Task: estimate the r²SCAN result for CoPtGa8 (Cmmm).
Answer: DOS near E_F (about ±0.2 eV) 0.460 states/eV per atom

Task: estimate the r²SCAN result for Ag2RuBr6 (Fm-3m) (on the lattice of K2RuBr6).
Answer: DOS near E_F (about ±0.2 eV) 0.510 states/eV per atom, spin polarisation of the electronic states near the Fermi level -100 % and max. atomic spin moment m_s 1.432 μ_B

Q: What does r²SCAN give for Al2Cu (I4/mmm)?
A: The DOS near E_F (about ±0.2 eV) is 0.329 states/eV per atom, the average Fermi velocity is 11.71 10⁵ m/s, the Voigt–Reuss–Hill shear modulus is 29.81 GPa, the aggregate Young's modulus Y (VRH) is 82.08 GPa, the total-energy difference E − E_I4/mcm is 68.55 meV atom⁻¹ and the Poisson's ratio ν_H in the Hill approximation is 0.377.
In the lab, Al2Cu (I4/mcm) shows a shear modulus of 41.4 GPa (4.2 K, ultrasonic pulse-echo), a Young's modulus of 103 GPa and a Poisson's ratio of 0.34.

Task: estimate the r²SCAN result for HfTiCN (R3m) (at 7.5 GPa).
Answer: DOS near E_F (about ±0.2 eV) 0.284 states/eV per atom and average Fermi velocity 7.006 10⁵ m/s

Q: What does HSE06 give for Ag8Al (I4/mmm) (+3% biaxial strain in the (110) plane, other dimensions held)?
A: The DOS near E_F (about ±0.2 eV) is 0.248 states/eV per atom, the strain energy per atom is 17.48 meV atom⁻¹ and the mean in-plane normal stress in the tension-positive convention is 4.901 GPa.

Q: What does rMS-RPBEl give for PdPt2SbTe (P21/m) (on the lattice of PdPt2AsTe) (remark: doubtful: the cells may differ in a second way, such as a distortion that only some of them made, so their differences needn't come from the stated change)?
A: The DOS near E_F (about ±0.2 eV) is 0.362 states/eV per atom.

Task: estimate the LDA result for Al2C (P-3m1).
Answer: DOS near E_F (about ±0.2 eV) 0.146 states/eV per atom

Q: What does LDA give for VIrPd (P6_3/mmc)?
A: The DOS near E_F (about ±0.2 eV) is 1.212 states/eV per atom.

Task: estimate the PBEsol result for HfTe3Se (Ama2).
Answer: DOS near E_F (about ±0.2 eV) 0.256 states/eV per atom, Voigt–Reuss–Hill shear modulus 25.46 GPa, aggregate Young's modulus Y (VRH) 59.41 GPa, Poisson's ratio ν_H in the Hill approximation 0.167, polycrystalline longitudinal sound velocity 2.921 km/s and speed of sound (shear waves, polycrystal) 1.847 km/s

Q: What does PBEsol give for Sc2C (P6_3/mmc)?
A: The DOS near E_F (about ±0.2 eV) is 0.905 states/eV per atom, the direction-averaged Drude plasma frequency is 2.325 eV, the bare in-plane plasma frequency ω_p,ab is 2.779 eV, the intraband plasma frequency ω_p (E ∥ c) is 0.875 eV, the bulk resistivity × MFP, directional mean is 17.64 10⁻¹⁶ Ω m² and the (ρλ)_ab is 12.30 10⁻¹⁶ Ω m².

Task: estimate the LDA result for Cs2TaI6(111) surface (Fm-3m) (13.1 Å film).
Answer: DOS near E_F (about ±0.2 eV) 1.109 states/eV per atom

Task: estimate the SOGGA result for RhAu8 (I4/mmm).
Answer: DOS near E_F (about ±0.2 eV) 0.504 states/eV per atom

Task: estimate the rev-vdW-DF2 result for NbIrCuAl5 (P3m1).
Answer: DOS near E_F (about ±0.2 eV) 0.466 states/eV per atom

Task: estimate the HSE06 result for Hf6Al2PN (C2/m) (on the lattice of Ti6Al2PN).
Answer: DOS near E_F (about ±0.2 eV) 0.352 states/eV per atom

Task: estimate the r²SCAN result for MgScZr (P4/nmm).
Answer: DOS near E_F (about ±0.2 eV) 0.802 states/eV per atom

Q: What does HSE06 give for Sc4As3S (Cmmm) (-2% biaxial strain in the (001) plane)?
A: The DOS near E_F (about ±0.2 eV) is 0.199 states/eV per atom, the strain energy per atom is 10.41 meV atom⁻¹ and the mean in-plane normal stress in the tension-positive convention is -4.354 GPa.

Q: What does vdW-DF-C09 give for Sc5IrIn4 (P4/mmm) (+1% biaxial strain in the (001) plane, other dimensions held)?
A: The DOS near E_F (about ±0.2 eV) is 0.802 states/eV per atom.

Task: estimate the r2SCAN+rVV10 result for YZrFeGe2 (C2/m).
Answer: DOS near E_F (about ±0.2 eV) 0.625 states/eV per atom

Task: estimate the PBEsol result for Y2CoRu3P4 (C222).
Answer: DOS near E_F (about ±0.2 eV) 0.511 states/eV per atom

Task: estimate the r²SCAN result for L12 FePt3 (Pm-3m) (+3% uniaxial strain along [110], other dimensions held) (remark: not the ground state).
Answer: DOS near E_F (about ±0.2 eV) 0.723 states/eV per atom, average Fermi velocity 4.183 10⁵ m/s, spin polarisation of the electronic states near the Fermi level -23.72 %, max. atomic spin moment m_s 3.606 μ_B, strain energy per atom 14.13 meV atom⁻¹ and tension-positive uniaxial stress 9.719 GPa
When unstrained FePt3 (Pm-3m) is measured, the ordered moment is 3.3 μB (for Fe).

Q: What does OFR2 give for Sr2Au (Fm-3m)?
A: The DOS near E_F (about ±0.2 eV) is 1.073 states/eV per atom and the average Fermi velocity is 3.524 10⁵ m/s.

Task: estimate the r²SCAN result for Y5Zn(110) surface (P4/mmm) (7.5 Å film).
Answer: DOS near E_F (about ±0.2 eV) 1.578 states/eV per atom

Q: What does HSE06 give for Hf6GaP2 (P-62m)?
A: The DOS near E_F (about ±0.2 eV) is 0.202 states/eV per atom.

Q: What does PBEsol give for CaInAuAl (Cmc2_1)?
A: The DOS near E_F (about ±0.2 eV) is 0.340 states/eV per atom, the Voigt–Reuss–Hill shear modulus is 42.75 GPa, the aggregate Young's modulus Y (VRH) is 107.1 GPa, the Poisson's ratio ν_H in the Hill approximation is 0.253, the polycrystalline longitudinal sound velocity is 4.173 km/s and the speed of sound (shear waves, polycrystal) is 2.401 km/s.

Task: estimate the HSE06 result for FeAu (R-3m).
Answer: DOS near E_F (about ±0.2 eV) 0.245 states/eV per atom, spin polarisation of the electronic states near the Fermi level -13.55 % and max. atomic spin moment m_s 3.324 μ_B
Measurements on FeAu (P4/mmm) find an ordered moment of 2.5 μB (film, for Fe).

Task: estimate the HSE06 result for Lu2BiO2(101) surface (I4/mmm) (7.2 Å film).
Answer: DOS near E_F (about ±0.2 eV) 0.187 states/eV per atom

Q: What does OFR2 give for TaMo2C (P6_3/mmc)?
A: The DOS near E_F (about ±0.2 eV) is 0.742 states/eV per atom.

Task: estimate the r²SCAN result for Sb2O2Se (Immm) (at 2 GPa).
Answer: DOS near E_F (about ±0.2 eV) 0.058 states/eV per atom

Task: estimate the r²SCAN result for MoGeO2 (R-3m) (-3% uniaxial strain along [11-20], other dimensions held) (remark: doubtful).
Answer: DOS near E_F (about ±0.2 eV) 0.315 states/eV per atom and strain energy per atom 8.873 meV atom⁻¹

Task: estimate the HSE06 result for MnFe3PtNi (Pmm2) (at 2.5 GPa).
Answer: DOS near E_F (about ±0.2 eV) 0.243 states/eV per atom, spin polarisation of the electronic states near the Fermi level -15.15 % and max. atomic spin moment m_s 3.888 μ_B

Q: What does r2SCAN+rVV10 give for CoNi3 (R-3m) (+1.6% biaxial strain in the (0001) plane)?
A: The DOS near E_F (about ±0.2 eV) is 1.114 states/eV per atom, the average Fermi velocity is 3.301 10⁵ m/s, the spin polarisation of the electronic states near the Fermi level is -74.86 %, the max. atomic spin moment m_s is 1.954 μ_B, the strain energy per atom is 8.522 meV atom⁻¹ and the mean in-plane normal stress in the tension-positive convention is 7.473 GPa.
Measurements on unstrained CoNi3 (Fm-3m) find an ordered moment of 1.9 μB (for Co, neutron diffraction).

Task: estimate the vdW-DF3-opt1 result for ordered Ge0.375Sn0.625 (Fmm2).
Answer: DOS near E_F (about ±0.2 eV) 0.092 states/eV per atom